Calculations on Na2PdCl6 (sodium palladium chloride) in R-3, no. 148 with r2SCAN+rVV10 yield an energy above the ground-state hull of 12 meV atom⁻¹, a cohesive energy of 2.93 eV atom⁻¹ and a ρ of 2.95 g/cm3.
Calculations on a neutral Ti-site vacancy (site 2 of 2) in Ti2VMo5N4 (titanium vanadium molybdenum nitride) in Pmm2, no. 25 (24-atom supercell) with DFT-HSE06 yield a density of electronic states g(E) within roughly 0.4 eV on either side of the Fermi level of 0.448 states/eV per atom.
With DFT-HSE06, we obtain for BiFeOTe2 in P1, no. 1 a theoretical bandgap of 0.00 eV.
With DFT-r2SCAN, we obtain for Ir4Zn3Si (iridium zinc silicide) in I4/mmm, no. 139 a K0 of 250 GPa.
With DFT-r2SCAN, we obtain for AuScO2 (gold scandium oxide) in R-3m, no. 166 (absolute temperature 600 K) a cutoff frequency for 50% of the phonon heat transport in 100 nm grains of 113 cm⁻¹ and a cutoff frequency for 90% of the phonon heat transport in 100 nm grains of 320 cm⁻¹.
Calculations on MgTeO3·6H2O in R3, no. 146 with r2SCAN+rVV10 yield a mean atoms-in-molecules (AIM) charge on Mg of 1.78 e, a mean atoms-in-molecules (AIM) charge on H of 0.64 e, a mean atoms-in-molecules (AIM) charge on Te of 2.31 e and a mean atoms-in-molecules (AIM) charge on O of -1.31 e.
Calculations on Li2MgFeSi5O13 in P-1 with DFT-r2SCAN (remark: the magnetic order is undecided) yield a magnetic moment of 0.00 Bohr magnetons per atom.
With PET-MAD-S 1.6 (machine-learned potential), we obtain for HfNb2Zr3GeSi2 in Amm2 a volume of 18.7 Å³ per atom.
Calculations on Ba2Zn3Se5 (barium zinc selenide) in Cmc21, no. 36 with the learned potential PET-MAD, at its own relaxed structure and not DFT's yield a V0 (MLIP-relaxed structure) of 29.06 Å³ per atom, a formation energy from a machine learning potential at its own optimized geometries of -1.399 eV atom⁻¹ and an energy relative to competing phases from a machine-learning potential at its own optimized geometries of 99 meV atom⁻¹.
With DFT-PBEsol, we obtain for Ti3Pd2Al2 in R-3m a density of electronic states g(E) within roughly 0.4 eV on either side of the Fermi level of 0.899 states/eV per atom, a near-EF spin polarization of 6.75 % and a highest spin magnetic moment among all atomic sites of 0.805 μ_B.
With r2SCAN+rVV10 and r2SCAN, we obtain for C4H12BKO12Sr in P1, no. 1 (remark: signs depend on the cell's orientation) a piezo coefficient d21 of -1.8 pC/N, a piezo coefficient d22 of 9.3 pC/N, a piezo coefficient d23 of -6.2 pC/N, a piezo coefficient d24 of 7.8 pC/N, a piezo coefficient d25 of -3.0 pC/N and a piezo coefficient d26 of 3.1 pC/N.
With DFT-r2SCAN, we obtain for popovite (Cu5O2(AsO4)2) an As-site Vzz of -2.43 ×10²¹ V/m², an asymmetry parameter of the electric field gradient at As of 0.12, a size of the As NMR quadrupolar coupling CQ of 18.3 MHz and a highest nuclear quadrupole resonance frequency of arsenic of 9.17 MHz.
Calculations on Lu(SeO3)Cl in Pnma, no. 62 with DFT-r2SCAN yield an energy separation between the two highest valence bands of 0.00 eV.
With r2SCAN+rVV10, we obtain for RbAgPaSe3 in Cmcm a mean atoms-in-molecules (AIM) charge on Rb of 0.82 e, a mean atoms-in-molecules (AIM) charge on Ag of 0.15 e, a mean atoms-in-molecules (AIM) charge on Pa of 2.09 e and a mean atoms-in-molecules (AIM) charge on Se of -1.02 e.
With r2SCAN+U, we obtain for PuHfO3 (plutonium hafnium oxide) in Pnma, no. 62 a magnetic moment of 0.00 Bohr magnetons per atom.
Calculations on ZrPdGe in P-62m with HSE03 yield a theoretical bandgap of 0.00 eV.
Calculations on V2SiO4 in Fd-3m, no. 227 with DFT-HSE06 yield a magnetic moment of 0.00 Bohr magnetons per atom.
Calculations on LaPdIn4 in Cmcm with r2SCAN+rVV10 yield a magnetic moment of 0.00 Bohr magnetons per atom.
With r2SCAN+U, we obtain for CoAl4B2O10 in P21/c, no. 14 an energy above the ground-state hull of 14 meV atom⁻¹ and a ρ of 4.08 g/cm3.
With r2SCAN+rVV10 with HSE06 band edges, we obtain for a P-on-Al antisite in K3AlP2 (potassium aluminum phosphide) in P-1, no. 2 (most favourable growth environment for this defect, position 2i, (x, y, z) = (0.34, 0.61, 0.99)) a formation energy in the +2 charge state with the Fermi level at the valence band maximum of -0.18 eV.
Calculations on Te on Cd's site in Cd4Te3Se in Pmm2 (site 1a at 0 0 0) with r2SCAN+rVV10 with HSE06 band edges (remark: further charges may be stable) yield a full width at half maximum of the emission band at 300 K for electron capture at charge +1 of 0.35 eV.
With DFT-r2SCAN, we obtain for SrGa2O4 (strontium gallium oxide) in P21/c, no. 14 a volume of 14.3 Å³ per atom. Experimentally, it has a volume of 14.42 Å³/atom (diffraction).
With r2SCAN+rVV10, we obtain for SnTe (tin telluride) in P63/mmc, no. 194 an elastic constant C11 of 54.9 GPa, an elastic constant C12 of 27.1 GPa, an elastic constant C13 of 38.1 GPa, an elastic constant C33 of 87.6 GPa and an elastic constant C44 of 38.2 GPa.
With DFT-r2SCAN, we obtain for the Cr-Fe-Rh-Ga compound CrFeRh4Ga2 in P4/mmm, no. 123 (remark: metallic, and in good metals electrons carry most of the heat) a B/G ratio of 2.17, a compressional wave velocity of 5.86 km s⁻¹, a transverse acoustic velocity of 3.13 km s⁻¹, an average acoustic velocity of 3.50 km s⁻¹, a Debye temperature θD of 437 K and a κph,min of 1.2 W/(m K).
With DFT-r2SCAN, we obtain for the (110) surface plane of Nb2Ir2InSb (niobium iridium indium antimonide) in I-42d, no. 122 (Nb2Ir2InSb termination above Nb2Ir2InSb) a γ_surf of 2.11 J m-2.
Calculations on Sc4Pt2AgGa in R-3m with DFT-r2SCAN yield a G-modulus of 42.8 GPa, a Young's modulus E of 115 GPa, a negative ratio of transverse to axial strain of 0.34, a ρ of 8.43 g/cm3, a bulk modulus (K) of 119 GPa and an A^U of 0.44.
With DFT (LDA), we obtain for the Hf-Mn-Co-Rh compound HfMnCoRh in F-43m, no. 216 a density of electronic states g(E) within roughly 0.2 eV on either side of the Fermi level of 0.576 states/eV per atom, a ⟨vF⟩ of 2.992 10⁵ m/s, a near-EF spin polarization of -3.07 % and a highest spin magnetic moment among all atomic sites of 3.490 μ_B.
With r2SCAN+rVV10, we obtain for CsPmMgTe3 (cesium promethium magnesium telluride) in P21/m, no. 11 a Mg–Te nearest-neighbor distance of 2.74 Å, a Pm–Te nearest-neighbor distance of 3.08 Å and a Cs–Te nearest-neighbor distance of 3.80 Å.
With r2SCAN+rVV10, we obtain for FeIrAl in C2/m a highest magnetic moment on any atom of 3.20 μ_B, a saturation magnetisation μ_0M_s of 0.88 T, an absolute value of the spin polarization at EF of 9 % and an energy of the lowest non-ferromagnetic order relative to the ferromagnetic state of 87.9 meV per magnetic atom.
With r2SCAN+rVV10, we obtain for Fm-3m TaC(100) on P-3m1 Ta2C(0001) an interfacial work of separation of 4.15 J m-2, a minimum interfacial distance of 2.24 Å and a work function of TaC minus that of Ta2C of -1.39 eV.
With r2SCAN + spin-orbit coupling, we obtain for holes in FeAsP in P21/c (remark: The undoped crystal's own electrons and holes change the coefficient by 10 μV/K or more up to 10¹⁹ per cm³ at 600 K and up to 10²⁰ at 900 K, and the second set's often at heavier doping and lower temperature too. Those values, of which some even have their sign reversed, hang on the gap, and on giving electrons and holes the same relaxation time. r2SCAN usually makes a gap too narrow) a peak relaxation-time-normalized power factor at 300 K of 24 ×10¹⁰ W/(m K² s), a peak relaxation-time-normalized power factor at 600 K of 41 ×10¹⁰ W/(m K² s) and a peak relaxation-time-normalized power factor at 900 K of 46 ×10¹⁰ W/(m K² s).
With r2SCAN with HSE06 band edges, we obtain for C incorporated on the As sublattice in CuAu-ordered GaAs0.5P0.5 (at the defect's most favorable μ limit) a formation energy in the 0 charge state with the Fermi level at the valence band maximum of 2.13 eV and a formation energy in the -1 charge state with the Fermi level at the valence band maximum of 2.16 eV.